Calculated properties

1. HfTiN (Pmn21): PBEsol calculated band gap 0.00 eV
2. ordered Hf0.5Zr0.5O2 (I-4m2, #119): PBEsol volume 14.1 Å³/atom
3. ordered NaCaI1.5Br1.5 (R3, #146): r²SCAN volume 35.2 Å³/atom
4. Ge2SrZn2 (I4/mmm, #139), on the lattice of SrNi2Ge2: PBEsol calculated band gap 0.00 eV; vs experiment: unstrained Ge2SrZn2 (I4/mmm): band gap = 0 eV (metallic, no gap)
5. Fr2ThI4Br2 (C2/m), no spin: r2SCAN+rVV10 density 5.50 g/cm³
6. AgTe3 (P21/c): r²SCAN calculated least direct gap 0.79 eV
7. ZrGeC2 (R3m): HSE06@PBE calculated smallest direct gap 1.974 eV
8. antifluorite Na2Te: r2SCANh calculated least direct gap 3.13 eV, calculated band gap with spin-orbit coupling 2.89 eV, density 2.99 g/cm³; vs experiment: density = 2.93 g/cm³ (fluorite, X-ray)
9. C2Hf2NTa (P-3m1, #164): r²SCAN (remark: without LO-TO splitting) top optical phonon 639 cm-1
10. As2B3Bi (P3m1, #156): r²SCAN calculated band gap 0.38 eV
11. wurtzite ZnTe (P63mc): PBEsol energy of formation -0.39 eV/atom; vs experiment: ZnTe (zincblende, F-43m): formation enthalpy = -119.2 kJ/mol (298 K)
12. CCrNTi (R3m, #160), -1% biaxial strain in the (0001) plane: WC (remark: not the ground state) calculated band gap 0.00 eV
13. BaSi8 (P-3m1, #164): PBEsol, quasi-harmonic to first order mean linear thermal expansion at 300 K by PBEsol 5.7 10⁻⁶/K, mean linear thermal expansion from 300 to 1000 K by PBEsol 6.6 10⁻⁶/K, mean Grüneisen parameter at 300 K by PBEsol 0.77, thermal pressure coefficient at 300 K by PBEsol 1.24 MPa/K
14. AgNbO3 (Cmcm, #63): HSE06 calculated band gap 2.42 eV; vs experiment: AgNbO3 (phase not stated): band gap = 2.8 eV (approximate)
15. Cl2Cs2F4Pd (I4/mmm, #139): r²SCAN energy of formation -2.04 eV/atom
16. C4F4Sc5V (P3m1, #156): r2SCAN+rVV10 energy of formation -2.10 eV/atom
17. AlMoNiW (F-43m, #216): r²SCAN volume 14.2 Å³/atom
18. KLiS (P4/nmm): HSE06 calculated least direct gap 4.20 eV
19. AsNi2Sc (P63/mmc, #194): r²SCAN density 7.02 g/cm³, energy above competing phases 129 meV/atom, cohesive energy 4.74 eV/atom, states at Fermi level 0.45 per eV per atom
20. Ag2Se4SiZn (I-4, #82): PBE mean electron mass 0.10 m_e
21. ordered Cs0.5Na0.5F (Cmcm, #63): r²SCAN energy of formation -2.84 eV/atom
22. cubic BSb: PBEsol shear modulus (Hill average) 85.83 GPa, Young's modulus (Hill average) 202.9 GPa, elastic constant C11 192.7 GPa, elastic constant C12 63.05 GPa, elastic constant C44 103.6 GPa
23. CuPt2Zn (P4/mmm, #123), neutral missing Zn atom, Zn-rich: r²SCAN defect formation energy 2.52 eV
24. As2CuLu (P4/nmm, #129): r2SCAN+rVV10 energy of formation -0.87 eV/atom
25. tetragonal Pt2Si: PBEsol density of states within about 0.2 eV of the Fermi level 0.248 states/eV per atom, mean Fermi velocity 10.52 10⁵ m/s, Drude plasma energy (mean over directions) 7.226 eV, Drude plasma energy (in the basal plane) 6.030 eV, Drude plasma energy (along c) 9.161 eV, resistivity times mean free path, ρλ (mean over directions) 10.92 10⁻¹⁶ Ω m²
26. rutile O2Rh, on the lattice of IrO2: PBEsol lowest optical phonon at the zone centre (negative if imaginary) 167.1 cm⁻¹, resistivity from phonons at 300 K (in the basal plane) 10.25 μΩ cm, resistivity from phonons at 300 K (along c) 13.04 μΩ cm, electron-phonon coupling constant λ 0.171, electrons' mean free path at 300 K 11.28 nm; vs experiment: O2Rh (P42/mnm): resistivity = 80 μΩ cm (film, 295 K)
27. B3Cd5FO9 (Cm, #8): r²SCAN density 5.82 g/cm³, energy above competing phases -5 meV/atom, cohesive energy 4.77 eV/atom
28. Co3Fe3O8 (R-3m, #166): r²SCAN density 5.48 g/cm³, energy above competing phases 40 meV/atom, cohesive energy 5.10 eV/atom, states at Fermi level 0.13 per eV per atom
29. CuSn4 (Ccce): PBEsol volume 23.2 Å³/atom
30. Sr3ScAlP4 (C2): HSE06 calculated least direct gap 2.25 eV
31. crystal of WSe2 grown at anion share 0.7 and a temperature of 1050 °C, with niobium doping of 10^19.6 per cm³: VASP (PBEsol with hybrid band edges) (remark: in holes, at the solubility limit) log10 of the doping limit per cm³ 20.82
32. Cr5O10Rb3 (Cm, #8): r2SCAN+rVV10 density 4.63 g/cm³, energy above competing phases 21 meV/atom, cohesive energy 5.04 eV/atom, states at Fermi level 0.35 per eV per atom